Calculated properties

PBE+D3(BJ) predicts that orthorhombic silicon(IV) sulfide (+1.2% uniaxial strain parallel to [100]) has a computed minimum direct band gap of 2.939 eV.
HSE06@PBE gives InGaBP3 (P3m1) a computed minimum direct band gap of 0.899 eV.
PBE0 gives LiF (Fm-3m) a computed minimum direct band gap of 12.32 eV. Experiment gives LiF (Fm-3m) a band gap of 14.0 eV (rock-salt, approximate).
DFT-r2SCAN gives a two-dimensional (2D) nanosheet of tin(II) selenide a computed minimum direct band gap of 1.366 eV.
DFT-PBEsol predicts that cubic cadmium(II) fluoride has a computed minimum direct band gap of 3.357 eV. Experimentally, it has a smallest direct gap of 8.7 eV.
PBE0@PBE predicts that rocksalt calcium sulphide (Fm-3m) (uniaxial ε_[001] = +2%, ε⊥ = 0) has a computed minimum direct band gap of 5.118 eV. As measured, unstrained CaS (NaCl structure, Fm-3m) has a smallest direct gap of 5.34 eV (2 K, at X).
HSE06@PBE predicts that Mo4SSe7 (P3m1) (-0.5% equibiaxial strain in (0001)) has a computed minimum direct band gap of 1.670 eV.
PBEsol0 gives B2PSb (P-4m2) a computed minimum direct band gap of 1.981 eV.
r2SCAN+rVV10 predicts that cubic SrF2 (Fm-3m) has a computed minimum direct band gap of 7.588 eV.
PBE+D3(BJ) gives a (001) slab of B1 zinc(II) oxide (6.4 Å thick) a computed minimum direct band gap of 2.276 eV. Measurements on bulk ZnO (hexagonal, P63mc) find a band gap of 3.3 eV.
PBE+D3(BJ) predicts that a two-dimensional (2D) nanosheet of Sn2S3Se (Pmn21) (layer count 1) has a computed minimum direct band gap of 1.135 eV.
DFT-PBEsol predicts that aluminium sulphide (Cc) has a computed minimum direct band gap of 2.873 eV. Measurements on Al2S3 (P61) find a band gap of 4.1 eV.